monolayer MoSSe stacked on monolayer PtSSe | r2SCAN+rVV10 | E_bind 16.07 meV/Å² | vdW gap width 3.554 Å | dipole-induced potential step at the interface -0.048 eV
Y2Ir6B (Fm-3m) | PBEsol | DOS within ~0.2 eV of EF 0.452 states/eV per atom | polycrystalline shear modulus in the Voigt-Reuss-Hill approximation 126.8 GPa | VRH-averaged elastic modulus E 324.6 GPa | single-crystal elastic constant C11 397.6 GPa | single-crystal elastic constant C12 170.5 GPa | single-crystal elastic constant C44 136.5 GPa
A-type Y2O3 (P-3m1), La on Y's site | HSE06 | (-1/-2) thermodynamic transition level above the valence band edge 5.54 eV | (-1/-2) thermodynamic transition level below the conduction band edge 0.20 eV
N1 Nb1 Zr2 (Immm, #71) | PBEsol | theoretical electronic band gap 0.00 eV
Ba2 Mg1 P2 (Cmc21, #36) | r2SCAN+rVV10 and r2SCAN | stiffness matrix element C11 85.3 GPa | stiffness matrix element C12 23.1 GPa | stiffness matrix element C13 26.8 GPa | stiffness matrix element C22 64.7 GPa | stiffness matrix element C23 32.5 GPa | stiffness matrix element C33 64.4 GPa
K4ZnBiSb (R3m) | PBEsol (remark: doubtful) | direction-averaged hole mass mh (harmonic mean) 1.470 m_0
BaTiO3 (110) [P4mm]/HfS3 (001) [P21/m] stack | r2SCAN+rVV10 | work of separation per unit area 0.33 J m-2 | shortest film–substrate distance 2.91 Å | interfacial dipole shift 0.12 eV
Br6 Ca1 In2 Pb1 (R3, #146) | PBEsol | theoretical widest band gap in the vicinity of the Fermi level 2.793 eV | theoretical E_LUMO − E_HOMO 2.793 eV
Ga4 Ir3 Mg1 Y2 (P-4m2, #115) | r2SCAN | average partial charge on yttrium by Bader partitioning 1.80 e | average partial charge on magnesium by Bader partitioning 1.56 e | average partial charge on iridium by Bader partitioning -1.76 e | average partial charge on gallium by Bader partitioning 0.03 e
Fe3Al2Si3O12 (Cc) | r2SCAN+U | average partial charge on iron by Bader partitioning 1.52 e | average partial charge on aluminum by Bader partitioning 2.61 e | average partial charge on silicon by Bader partitioning 3.31 e | average partial charge on oxygen by Bader partitioning -1.64 e
Nb1 Te1 Ti2 (P4/mmm, #123) | r2SCAN | magnitude of CQ(Nb) 121 MHz | maximum niobium nuclear quadrupole resonance (NQR) frequency 20.1 MHz | electric field gradient Vzz at Te 11.0 ×10²¹ V/m² | ηQ(Te) 0.00
In1 Pt4 Ti1 (Cmcm, #63) | r2SCAN | imaginary part of the interband dielectric function at 3 eV 22 | imaginary part of the interband dielectric function at 5 eV 6.7
Cd1 Pu1 Rb1 S3 (P21/m, #11) | r2SCAN+rVV10 | local magnetic moment on Pu 4.70 μB
MgZrN2 (R-3m), interstitial H | DD-RSH-CAM | (+1/0) thermodynamic transition level above the valence band edge 2.23 eV | (+1/0) thermodynamic transition level below the conduction band edge 0.00 eV
4H-SiC, vacancy–vacancy complex (V_Si–V_Si) | HSE06 (remark: v_Si–v_Si(-3) can rearrange into a lower defect; the host may rearrange around v_Si–v_Si(-3); v_Si–v_Si(-4) can rearrange into a lower defect; v_Si–v_Si(-4) may not be converged) | (-3/-4) thermodynamic transition level above the valence band edge 2.94 eV | (-3/-4) thermodynamic transition level below the conduction band edge 0.20 eV
Se1 Si1 (Pnma, #62) | r2SCAN+D4 | energy barrier for interlayer sliding 8.71 meV/Å² | interlayer sliding barrier (at the harder gap if there are two) 8.71 meV/Å²
Cd1 Ce1 Na2 O4 (P2/m, #10) | r2SCAN | heat capacity per unit mass at constant volume and 298 K 0.480 J/g·K
H1 Li1 O1 (Ama2, #40) | PBEsol | volume per atom 7.6 Å³/atom; vs experiment: H1 Li1 O1 (P4/nmm): volume = 9.08 Å³/atom (diffraction)
SrNH (Pnma) | r2SCAN | CBM effective mass 0.65 m_0
alpha-MoO3 (Pnma) | r2SCAN+rVV10 | convex hull distance ΔE_hull 24 meV/atom | crystal binding energy relative to isolated atoms 5.71 eV per atom | D_calc 4.83 g/cm³; vs experiment: cohesive energy = 5.5367 eV per atom (rhombic, 0 K), density = 4.632 g/cm³
Ba1 Ca2 Cl8 Sr1 (P2/m, #10) | r2SCAN+rVV10 | hole effective mass at 17° from the normal to the ab plane 2.8 m_0 | hole effective mass along the b axis 8.2 m_0 | effective hole mass along a direction 17° from the a axis 8.8 m_0
pyrochlore Cd2Sb2O7 | r2SCAN | per-atom electron population of the occupied Cd(4d) states 10 | centroid of the occupied Cd 4d PDOS (E_VBM = 0) -6.07 eV | per-atom electron population of the occupied Sb(5s) states 0.6 | centroid of the occupied Sb 5s PDOS (E_VBM = 0) -8.99 eV | per-atom electron population of the occupied Sb(5p) states 1.1 | centroid of the occupied Sb 5p PDOS (E_VBM = 0) -5.49 eV
C8H16O5Sn (C2/c, #15) | r2SCAN+rVV10 | stiffness matrix element C46 -5.0 GPa
Sr2Pd3ZnGe4 (P-4m2), +1% uniaxial strain along [001] | r2SCAN+SOC | volume per atom 19.9 Å³/atom
Ag1 S1 (Cmcm, #63) | r2SCAN | average partial charge on silver by Bader partitioning 0.44 e | average partial charge on sulfur by Bader partitioning -0.44 e
Re (0001) on Mo-terminated cubic perovskite-type SrMoO3 (001) | r2SCAN+rVV10 | interface separation energy 2.97 J m-2 | metal–substrate work of adhesion Wa (not exceeding 2σ_metal) 2.97 J m-2 | wetting angle θ 94 degrees | interfacial spacing d 2.01 Å
Mo1 Pt2 (Immm, #71), under uniaxial strain of -0.5% in the [100] direction | PET-OMat-S (machine-learned potential) | volume per atom 15.3 Å³/atom; vs experiment: unstrained Mo1 Pt2 (Immm): volume = 14.77 Å³/atom (diffraction)
Hf1 Mo1 Si1 (Pnma, #62) | r2SCAN | elastic compliance S11 at 0 K 4.28 1/TPa | elastic compliance S22 at 0 K 5.68 1/TPa | elastic compliance S33 at 0 K 3.16 1/TPa | elastic compliance S12 at 0 K -2.39 1/TPa | elastic compliance S13 at 0 K -0.35 1/TPa | elastic compliance S23 at 0 K -1.24 1/TPa
Sm2Si2O7 (P-1) | r2SCAN | CBM effective mass 0.57 m_0
a-O-In-Ga-Zn (14.3 at.% In, 14.3 at.% Ga and 14.3 at.% Zn, balance O), gold substitutional on indium (Au_In), mean of the individual site values | HSE06 (remark: this method failed its lab check; a learned potential made the glass) | (+1/0) thermodynamic transition level above the valence band edge 0.65 eV | (+1/0) thermodynamic transition level below the conduction band edge 2.04 eV | (0/-1) thermodynamic transition level above the valence band edge 2.44 eV | (0/-1) thermodynamic transition level below the conduction band edge 0.25 eV | (-1/-2) thermodynamic transition level above the valence band edge 2.09 eV | (-1/-2) thermodynamic transition level below the conduction band edge 0.60 eV
Fe4 Sn1 Zr1 (F-43m, #216) | r2SCAN | compression modulus 120 GPa
O7 P2 Sn1 Zn1 (P-1, #2) | r2SCAN | nearest-neighbour P–O distance 1.51 Å | nearest-neighbour Zn–O distance 2.00 Å | nearest-neighbour Sn–O distance 2.11 Å